Calculated properties

According to DFT-r2SCAN, TlAgSO4 [P63, No. 173] has a formation energy per atom of -1.2 eV/atom.

At the r2SCAN+rVV10 level, C16H10BrNO4 [P-1] shows a formation energy per atom of -0.1 eV/atom.

According to r2SCAN+rVV10, ZrGeO4 [Pmmm, No. 47] (remark: doubtful: it includes the strain energy of another functional's geometry) has a formation energy per atom of -2.7 eV/atom.

In experiments on InAs (F-43m), the formation enthalpy is -59.99 kJ/mol (298 K, tin solution calorimetry). According to HSE06+D3, zinc-blende InAs [F-43m] has a formation energy per atom of -0.3 eV/atom.

According to r2SCAN+rVV10, InSn4Te5 (indium tin telluride) [R-3m, No. 166] has a formation energy per atom of -0.3 eV/atom.

At the r2SCAN+rVV10 level, Zn2NiSi (zinc nickel silicide) [P63/mmc, No. 194] shows a formation energy per atom of -0.2 eV/atom.

When RuS2 (Pa-3) is measured, the formation enthalpy is -47 kcal/mol (298 K). At the vdW-DF3-opt2 level, pyrite-type RuS2 shows a formation energy per atom of -0.7 eV/atom.

At the DFT-r2SCAN level, TaPtSi [Pnma] shows a formation energy per atom of -0.8 eV/atom.

According to r2SCAN+rVV10, intermetallic BaSr3Pt [Pmn21, No. 31] has a formation energy per atom of -0.4 eV/atom.

At the DFT-PBEsol level, La2YScO6 [P1] shows a formation energy per atom of -3.5 eV/atom.

When ICl3 (P-1) is measured, the formation enthalpy is -89 kJ/mol (298 K). According to r2SCAN+rVV10, ICl3 [P-1] has a formation energy per atom of -0.4 eV/atom.

According to DFT-r2SCAN, CeCrN2 (cerium chromium nitride) [P21/c, No. 14] has a formation energy per atom of -1.3 eV/atom.

According to PBE0, Y2Zr5O13 (yttrium zirconium oxide) [P1, No. 1] has a formation energy per atom of -3.6 eV/atom.

At the SOGGA level, intermetallic TaRuCoGa [P-42m, No. 111] (remark: doubtful: it includes the strain energy of another functional's geometry) shows a formation energy per atom of -0.4 eV/atom.

According to r2SCAN+rVV10, YPSe2S2 [P-1, No. 2] has a formation energy per atom of -1.1 eV/atom.

According to r2SCAN+rVV10, AuRhBr4 (gold rhodium bromide) [C2/c, No. 15] has a formation energy per atom of -0.3 eV/atom.

According to MACE-MPA-0 (machine-learned potential), V9Se8 (vanadium selenide) [P1, No. 1] has a formation energy per atom of -0.6 eV/atom.

According to r2SCAN+D3(BJ)-ATM, C8H6Te2 [P21/c, No. 14] has a formation energy per atom of 0.2 eV/atom.

According to SevenNet-l3i5 (machine-learned potential), NaLiGeTeO6 [R3, No. 146] has a formation energy per atom of -1.6 eV/atom.

At the DFT-HSE06 level, intermetallic Mg3Au2In [P4/mmm, No. 123] shows a formation energy per atom of -0.4 eV/atom.

As measured, ZrCl2 (phase not stated) has a formation enthalpy of -124.3 kcal/mol, or -1.797 eV/atom (298 K). According to DFT-r2SCAN, 3R-ZrCl2 [R3m, No. 160] has a formation energy per atom of -2.0 eV/atom.

At the r2SCAN+rVV10 level, Rb2RhS2 (rubidium rhodium sulfide) [Immm, No. 71] shows a formation energy per atom of -1.0 eV/atom.

Experiment gives Ga2O3 (β, monoclinic, C2/m) a formation enthalpy of -2.2576 eV/atom. According to LAK, alpha-Ga2O3 (remark: doubtful: it includes the strain energy of another functional's geometry) has a formation energy per atom of -2.2 eV/atom.

At the DFT-r2SCAN level, LiPtAsO5 [P-1, No. 2] shows a formation energy per atom of -1.3 eV/atom.